Calculated properties

When unstrained CO3Zn (R-3c) is measured, the refractive index is 1.7. When unstrained CO3Zn (smithsonite, R-3c) is measured, the size of the birefringence is 0.225 (at 589 nm). Within GGA-PBEsol, smithsonite (CO₃Zn) (+1% biaxial strain in the (0001) plane) is found to have a lowest optical phonon at the zone centre (negative if imaginary) of 146.9 cm⁻¹, a mean electronic relative permittivity of 3.493, a long-wavelength refractive index (mean over directions) of 1.869 and a birefringence (extraordinary less ordinary index) of -0.265.
LiNaNb₂O₆ [Pc] was studied in r²SCAN, where its density equals 4.55 g/cm³, its energy above competing phases equals 18 meV/atom and its cohesive energy equals 6.01 eV/atom.
When unstrained HfZn2 (Fd-3m) is measured, the volume is 16.34 Å³/atom (diffraction). C15 HfZn₂ (+0.8% biaxial strain in the (001) plane) was studied in PET-OMat-S (machine-learned potential), where its volume equals 16.7 Å³/atom.
Within GGA-PBEsol, δ-AuSn (+1% biaxial strain in the (11-20) plane) is found to have a density of states within about 0.2 eV of the Fermi level of 0.321 states/eV per atom, a mean Fermi velocity of 11.34 10⁵ m/s, an energy relative to the unstrained cell of 0.949 meV/atom and a mean in-plane stress, positive in tension of 0.760 GPa.
Within PET-MAD-S 1.6 (machine-learned potential), AlGaN₄Sc₂ [R3m] is found to have a formation energy of -1.49 eV/atom.
B2NP [P-4m2] (+1.5% uniaxial strain along [001]) was studied in r²SCAN, where its mean transverse strain equals -0.282 %.
Within B3LYP, α-GeTe is found to have a calculated smallest direct gap of 1.239 eV.
In the lab, Ge (Fd-3m) at ambient pressure shows a longitudinal speed of sound of 5.4 km/s (low frequency) and a transverse speed of sound of 3.1 km/s (293 K). In the lab, Ge (diamond, Fd-3m) at ambient pressure shows a Poisson's ratio of 0.27 (300 K). In the lab, Ge (phase not stated) at ambient pressure shows a Debye temperature of 367 K (100 K, calorimetric). 2H-Ge (at 6 GPa) was studied in GGA-PBEsol, where its elastic constant C44 equals 39.69 GPa, its Poisson's ratio (Hill average) equals 0.277, its longitudinal speed of sound in a polycrystal equals 5.334 km/s, its transverse speed of sound in a polycrystal equals 2.961 km/s and its elastic Debye temperature equals 355.1 K.
Ga₂MgTe₄ [I4̄] (temperature: 300, carriers: electrons, doping: 19) was studied in AMSET in r²SCAN with spin-orbit coupling, where its mobility of electrons at 300 K by AMSET equals 92 cm²/(V s), its Seebeck coefficient with 10¹⁹ electrons per cm³ at 300 K by AMSET equals -255 μV/K and its peak power factor with electrons at 300 K by AMSET equals 17.7 μW/(cm K²).
Pd8Au [I4/mmm] was studied in r²SCAN, where its largest atomic moment equals 0.33 μB, its magnetisation equals 0.21 T, its size of the spin polarisation at Fermi level equals 53 % and its lead of parallel spins over the best other order equals 4 meV per magnetic atom.
Within HSE, BrCuSe₂ [P2₁/c] is found to have a calculated band gap of 1.63 eV.
Ra2ZnSb2 [Ibam] was studied in r²SCAN+rVV10, where its density equals 6.66 g/cm³, its energy above competing phases equals -49 meV/atom and its cohesive energy equals 3.09 eV/atom.
Within r²SCAN, PdPt₃S₄ [Pmmm] (temperature: 300) is found to have a mean lattice thermal conductivity with one isotope of each element at 300 K by the Boltzmann equation in r2SCAN of 52.92 W/(m K), a share of the lattice thermal conductivity that is tunnelling between modes at 300 K by the Boltzmann equation in r2SCAN of 0.0 % and a share of the heat-carrying phonons' scattering that is by four-phonon collisions at 300 K by the Boltzmann equation in r2SCAN of 8 %.
KPt2Se3 [R-3m] was studied in r²SCAN+rVV10, where its calculated band gap equals 1.02 eV.
Within a learned potential, quasi-harmonic to first order, on a structure that the potential relaxed and DFT didn't, Mo₂P₃ [P6₃/mmc] is found to have a thermal expansion along c at 300 K by a learned potential of 3.4 10⁻⁶/K.
LiPtGa2 [Fm-3m] was studied in LDA (remark: without LO-TO splitting), where its highest zone-center phonon equals 350 cm-1.
Within GGA-PBEsol, K4ZnAsP [R3m] (remark: doubtful) is found to have a mean electronic relative permittivity of 4.922 and a long-wavelength refractive index (mean over directions) of 2.219.
In experiments on PbS (Fm-3m), the hole mass is 0.1 m_e (halite, density-of-states). B1 PbS was studied in r²SCAN, where its hole mass (harmonic mean over directions) equals 0.143 m_e.
Within r²SCAN, OPd₂ [Pn3̄m] is found to have a calculated band gap of 0.00 eV.
BrO₄SSc [P4/nmm] was studied in G0W0 with the Bethe-Salpeter equation (from r²SCAN) (remark: estimated for the indirect exciton, with the direct one at 5.39 eV), where its calculated optical gap by G0W0 and the Bethe-Salpeter equation equals 5.26 eV.
NiZr₂ [I4/mcm] (at 6 GPa) was studied in GGA-PBEsol, where its density of states within about 0.2 eV of the Fermi level equals 0.972 states/eV per atom, its Drude plasma energy (mean over directions) equals 3.700 eV, its Drude plasma energy (in the basal plane) equals 3.811 eV, its Drude plasma energy (along c) equals 3.467 eV, its resistivity times mean free path, ρλ (mean over directions) equals 10.83 10⁻¹⁶ Ω m² and its resistivity times mean free path, ρλ (in the basal plane) equals 10.28 10⁻¹⁶ Ω m².
Al₂NiPt [P4/mmm] was studied in GGA-PBEsol, where its density of states within about 0.4 eV of the Fermi level equals 0.426 states/eV per atom, its shear modulus (Hill average) equals 56.46 GPa, its Young's modulus (Hill average) equals 153.9 GPa, its highest zone-centre vibration of the computed cell equals 378.4 cm⁻¹, its Poisson's ratio (Hill average) equals 0.362 and its longitudinal speed of sound in a polycrystal equals 5.192 km/s.
CuPbTm [F4̄3m] was studied in r²SCAN (remark: 4f moments left out), where its magnetic moment equals 0.00 μB/atom.
Al₂NaTe₄Tl [I422] was studied in r²SCAN+rVV10 (remark: without LO-TO splitting), where its highest zone-center phonon equals 343 cm-1.
Within PET-OMat-S+D3(BJ) (machine-learned potential), a sheet of Mo2S3Se [C2/m] (2 layers) is found to have a cleavage energy of 0.52 J/m2.
Hf₂N₄TiZr [I4̄m2] was studied in r²SCAN, where its resistivity from phonons at 300 K (in the basal plane) equals 23.00 μΩ cm, its resistivity from phonons at 300 K (along c) equals 32.35 μΩ cm, its electron-phonon coupling constant λ equals 1.024 and its electrons' mean free path at 300 K equals 3.091 nm.
BaPdS₄Se₂ [P4₂/m] was studied in HSE, where its calculated least direct gap equals 1.54 eV.
When Ag2Se (P212121) is measured, the cohesive energy is 2.91 eV per atom (heats of formation). When Ag2Se (orthorhombic, P212121) is measured, the density is 8.2 g/cm³. Ag₂Se [Cmcm] (no spin) was studied in r²SCAN, where its density equals 7.12 g/cm³ and its cohesive energy equals 2.87 eV/atom.
Within PET-MAD-S 1.6 (machine-learned potential), GaB2P3 [P3m1] is found to have an elastic constant C44 of 90.02 GPa, a Poisson's ratio (Hill average) of 0.194, a Vickers hardness (empirical estimate) of 14.69 GPa, a longitudinal speed of sound in a polycrystal of 8.459 km/s, a transverse speed of sound in a polycrystal of 5.213 km/s and an elastic Debye temperature of 706.3 K.
HfCoGe [P-62m] was studied in r²SCAN, where its volume equals 15.2 Å³/atom.
BrCu₂La₂ [P6̄m2] was studied in r²SCAN, where its density equals 6.18 g/cm³, its energy above competing phases equals -41 meV/atom, its cohesive energy equals 4.18 eV/atom and its states at Fermi level equals 0.62 per eV per atom.
T2-MgAl2C2 [P-3m1] (at 8 GPa) was studied in GGA-PBE, where its hole mass (harmonic mean over directions) equals 0.613 m_e.